| Formula | Space group | Case | Method | Mean atomic volume [Å^3/atom] | lab value |
|---|---|---|---|---|---|
| Zn3PtIr2Zr3 | P-62m | - | DFT (r2SCAN) | 17.1 | - |
| PbCdF6 | R-3 | ε_biax = +3% in the (0001) plane | PET-MAD-S 1.6 (machine-learned potential) | 16.4 | - |
| UCuCsS4 | P21/m | - | r²SCAN+rVV10 | 24.0 | - |
| YZrCo2Al | Imm2 | - | DFT (r2SCAN) | 17.0 | - |
| Sr4InN | Cmcm | - | r²SCAN+rVV10 | 32.7 | - |
| Ba5Ag2Bi | I4/mcm | - | DFT (r2SCAN) | 41.3 | - |
| WCoBO6 | C2 | - | r²SCAN+U | 10.4 | - |
| RbCs3Cl4 | Cmmm | - | r²SCAN+rVV10 | 39.9 | - |
| Co7CuCa4Sr4O24 | Cm | - | r²SCAN+U | 10.9 | - |
| SnSrAg2Cl6 | R3 | - | PET-MAD-S 1.6 (machine-learned potential) | 27.8 | - |
| C16H48Si8 | P-1 | - | r²SCAN+rVV10 | 9.8 | - |
| C6H13ClN2 | Cmc21 | - | rev-vdW-DF2 | 8.1 | volume 8.63 Å³/atom (295 K, diffraction) |
| Mg2Ca13 | P-1 | - | DFT (r2SCAN) | 40.1 | - |
| Zn2ScSbO6 | R3 | - | DFT (r2SCAN) | 11.1 | - |
| HgPt4Yb | F-43m | - | DFT (r2SCAN) | 18.0 | - |
| ZrSc2K2Te6 | C2/m | - | r²SCAN+rVV10 | 34.0 | - |
| Zn2Si2Sb3As | C2 | - | DFT-PBEsol | 25.5 | - |
| β-FeSO4 | - | - | DFT (LDA) | 10.9 | volume 11.81 Å³/atom (293 K, diffraction) |
| Hg2CuLiBr6 | P1 | - | r²SCAN+rVV10 | 26.3 | - |
| Sn2Mg6Ba | P4/mmm | - | DFT (r2SCAN) | 26.6 | - |
| Zr3S3SeTe2 | Cm | - | r²SCAN+D3(BJ) | 26.4 | - |
| Zn3Pt2Sc | P6/mmm | ε_biax = +1% in the (0001) plane | PET-MAD-S 1.6 (machine-learned potential) | 16.4 | - |
| Mg4HgS5 | I-4 | uniaxial strain ∥ [110]: +4.5% | DFT (r2SCAN) | 23.4 | - |
| Cu4K4OCl10 | C2/c | - | DFT (r2SCAN) | 24.9 | volume 24.91 Å³/atom (diffraction) |
| AlLiCs2Cl6 | Fm-3m | ε_biax = +1.5% in the (111) plane | hybrid DFT (HSE06) | 26.8 | - |
| Mn9Zn3O16 | P-4m2 | - | DFT (r2SCAN) | 10.8 | - |
| Cu3V5Nb2 | P3m1 | - | DFT (r2SCAN) | 14.1 | - |
| CaLaAgTe3 | P21/m | - | r²SCAN+rVV10 | 31.1 | - |
| AuCsCl4 | C2/c | - | DFT-PBEsol | 31.8 | - |
| Bi2SrBaO2Se3 | Cm | - | DFT (r2SCAN) | 25.9 | - |
| GaZnCoIr | F-43m | - | hybrid DFT (HSE06) | 12.7 | - |
| Rh14CuAl | P4/mmm | - | DFT (r2SCAN) | 13.6 | - |